crystal, space group, system, method, remark, result, expt.
NO2, Pnma, (001) surface, r²SCAN+rVV10, -, surface ionization energy 6.8 eV, -
CoSi, Pnma, -2.4% biaxial strain in the (001) plane, GFN1-xTB (tight binding), doubtful: it relaxed to a cell whose proportions differ from the given one's by over 8%, lowest optical phonon at the zone centre (negative if imaginary) 127.9 cm⁻¹, -
InAlGa₄As₂Sb₄, "C2, monoclinic", -, HSE06, -, calculated band gap 0.6 eV, -
Hg₂Ag₂KF₇, "Imm2, orthorhombic", -, r²SCAN, -, nearest neighbours (Hg–F) 2.20 Å; nearest neighbours (Ag–F) 2.34 Å; nearest neighbours (K–F) 2.67 Å, -
SnLa₃O, "Pm-3m, cubic", -, SevenNet-0 (machine-learned potential), -, longitudinal speed of sound in a polycrystal 3.494 km/s; transverse speed of sound in a polycrystal 1.427 km/s; elastic Debye temperature 162.2 K, -
C₁₂H₁₆CaCl₂N₄O₄, "C2/c, monoclinic", -, r²SCAN+rVV10, -, "electrons per atom (filled shells, H 1s) 0.6; band centre from the valence band top (filled shells, H 1s) -5.72 eV; electrons per atom (filled shells, Cl 3p) 5.7; band centre from the valence band top (filled shells, Cl 3p) -0.68 eV", -
GeN₂S₂O₈F₆, "C2/m, monoclinic", -, rev-vdW-DF2, -, formation energy -1.3 eV/atom, -
CaLaAu4, Imm2, -, HSE06, -, formation energy -0.7 eV/atom, -
Cs₃PrP₂O₈, "P-3m1, trigonal", -, r²SCAN, 4f levels left out, energy above hull 0.0 meV/atom; density 4.62 g/cm³, -
alpha-MoSi₂, -, -, HSE06, -, elastic constant C33 556 GPa; elastic constant C44 222 GPa; elastic constant C66 211 GPa, "C33 = 514.5 GPa, C44 = 204.2 GPa, C66 = 193.6 GPa"
Na5SnAs3, P21/c, -, HSE06, -, calculated band gap 1.1 eV, -
MnGa2TeS3, P1, -, r²SCAN and HSE06, signs depend on the cell's orientation, piezoelectric strain coefficient (d11) -1.6 pC/N; piezoelectric strain coefficient (d12) 0.8 pC/N; piezoelectric strain coefficient (d13) 0.0 pC/N; piezoelectric strain coefficient (d14) 1.8 pC/N; piezoelectric strain coefficient (d15) 0.4 pC/N; piezoelectric strain coefficient (d16) -0.2 pC/N, -
Ca3Rh4P4, I-43m, -, r²SCAN, -, plasma frequency 3.02 eV; rms Fermi velocity 3.08 ×10⁵ m/s; resistivity times mean free path 18.5 ×10⁻¹⁶ Ω m², -
Al2B5, C2/m, -, r²SCAN, -, "spread of the superconducting gap over the Fermi surface in r2SCAN, with any correction for spin-orbit coupling 61 %; London penetration depth without defects in r2SCAN, with any correction for spin-orbit coupling 39 nm; coherence length without defects in r2SCAN, with any correction for spin-orbit coupling 1080 nm; product of λ and the phonons' mean square energy in r2SCAN, with any correction for spin-orbit coupling 1954 meV²; logarithmic mean energy of the phonons that couple 51.3 meV", -
TiP2O7, Pba2, -, r²SCAN+rVV10, -, volume 13 Å³/atom, -
Sc₂NiSbO₆, "P1, triclinic", -, r²SCAN+U+rVV10, -, volume 12 Å³/atom, -
XeF₃, "P2₁/c, monoclinic", -, r²SCAN+rVV10, -, bulk over shear modulus 1.98; longitudinal sound speed 2.54 km/s; transverse sound speed 1.39 km/s; mean sound speed 1.55 km/s; Debye temperature 178 K; minimum lattice thermal conductivity 0.44 W/(m K), -
Ni₂Pt₂Co₃Mn, "P-4m2, tetragonal", 16 GPa, r²SCAN, -, magnetic moment 1.4 μB/atom, -
Ca₂B₆O₁₁, "P2₁/c, monoclinic", Oᵢ defect, r²SCAN with HSE06 band edges, further charges may be stable, zero phonon line (electron capture at charge -1) 3.93 eV; relaxation energy (electron capture at charge -1) 1.96 eV; mean phonon energy (electron capture at charge -1) 90 meV; classical barrier to nonradiative capture (electron capture at charge -1) 0.49 eV; emission peak if radiative (electron capture at charge -1) 1.97 eV; emission width at 300 K (electron capture at charge -1) 1.02 eV, -
Cu4CdSnS6, P2/m, -, optB86b-vdW, -, calculated band gap 0.0 eV, -
RhRuHf₂, "Fm-3m, cubic", -, PBEsol, -, lowest optical phonon at the zone centre (negative if imaginary) 147.8 cm⁻¹, -
ZnRhNiZr, "I-4m2, tetragonal", -, r²SCAN, -, interband ε2 (3 eV) 17; interband ε2 (5 eV) 12, -
Sr2RhTiO6, C2/m, -, r²SCAN, -, log moment slope with log volume 0.19; hydrostatic bulk modulus 187 GPa, -
ZrTi2Ga, P2/m, -, r²SCAN, -, nearest neighbours (Ti–Ga) 2.72 Å; nearest neighbours (Ti–Ti) 2.76 Å; nearest neighbours (Zr–Ga) 2.90 Å, -